Electrons in SrGaAlSe4 in P4/nbm was studied in HSE06 + spin-orbit coupling, where its Seebeck coefficient at 900 K (doping 1e+18 per cm³) equals -513 μV/K, its Seebeck coefficient at 900 K (doping 1e+19 per cm³) equals -318 μV/K and its Seebeck coefficient at 900 K (doping 1e+20 per cm³) equals -153 μV/K.

Within r²SCAN+rVV10, C11H19N4O4P in P-1 is found to have a field gradient Vzz (P) of 3.19 ×10²¹ V/m² and a field gradient's asymmetry (P) of 0.93.

When RbUO3 (Pm-3m) is measured, the ordered moment is 0.2 μB (for U, low-temperature neutron powder diffraction). Within HSE06, cubic perovskite RbUO3 is found to have a sizes of the largest moments within atomic spheres (U) of 0.91 μB.

TaMnFeGe in F-43m was studied in r²SCAN (remark: signs depend on the cell's orientation), where its ions' part of the Pockels coefficient (r41) equals -0.22 pm/V.

Within r²SCAN, MgZn2Se3 in Cc is found to have a mean phonon frequency (Mg) of 254 cm-1, a mean phonon frequency (Zn) of 143 cm-1 and a mean phonon frequency (Se) of 152 cm-1.

MnPd2Cu in P4/mmm was studied in r²SCAN + spin-orbit coupling, where its magnetic anisotropy constant equals -0.29 MJ/m³, its magnetic anisotropy energy equals -0.10 meV per magnetic atom and its spin magnetisation equals 0.94 T.

Within r²SCAN, Li3Mn2ZrSe6 in C2/m is found to have a volume of 20 Å³ per atom.

A Si substitutional on Al in BaAl2(P2O7)2 in P-1 (in the growth that favours it most) was studied in r²SCAN with HSE06 band edges, where its formation energy with Fermi level at valence band top (charge +1) equals -2.85 eV and its formation energy with Fermi level at valence band top (charge -1) equals 9.74 eV.